DFT results

Ag₁₂Cs₂Te₇ (P3̄, trigonal) by hybrid DFT (HSE06) -> calculated band gap Eg 0.99 eV
CoIrTa₄ (P4/mcc, tetragonal) by DFT-PBEsol (remark: without LO-TO splitting) -> highest-frequency Γ mode without LO–TO splitting 311 cm⁻¹
Ni₃Ti (Pmmn, orthorhombic), under an applied pressure of 15 GPa by DFT (r2SCAN) -> cell volume per atom 10.8 Å³ per atom; vs observed: Ni3Ti (P63/mmc) at ambient pressure: volume 11.67 Å³/atom (diffraction)
ZnMnO3 (Pnma) by r2SCAN+U -> nearest-neighbour Mn–O distance 1.88 Å, nearest-neighbour Zn–O distance 2.01 Å
Ta5TiSi8 (Amm2) by TASK -> density of states within about 0.4 eV of the Fermi energy 0.347 states/eV per atom
CuMg₆Pd₅ (Immm, orthorhombic) by DFT (r2SCAN) -> ωp 7.09 eV, Fermi-surface rms average of vF 9.21 ×10⁵ m/s, ρ0λ product 9.42 ×10⁻¹⁶ Ω m², ħω_p,min 6.28 eV, maximum plasma frequency 7.57 eV, ρλ along the most favorable axis 8.61 ×10⁻¹⁶ Ω m²
indium sesquiselenide (Imm2, orthorhombic), conduction-band electrons by r2SCAN with spin–orbit coupling (remark: The undoped crystal's own electrons and holes change the coefficient by 10 μV/K or more up to 10¹⁸ per cm³ at 900 K, and the second set's often at heavier doping and lower temperature too. Those values hang on the gap, and on giving electrons and holes the same relaxation time. r2SCAN usually makes a gap too narrow. HSE06 gives these bands a gap of 1.14 eV) -> thermoelectric power at 300 K and a carrier density of 1e+18 cm⁻³ -244 μV K⁻¹, thermoelectric power at 300 K and a carrier density of 1e+19 cm⁻³ -89 μV K⁻¹, thermoelectric power at 300 K and a carrier density of 1e+20 cm⁻³ -25 μV K⁻¹
As₂La₂O₂TiZn (P4̄m2, tetragonal) by DFT-PBEsol -> cell volume per atom 18.6 Å³ per atom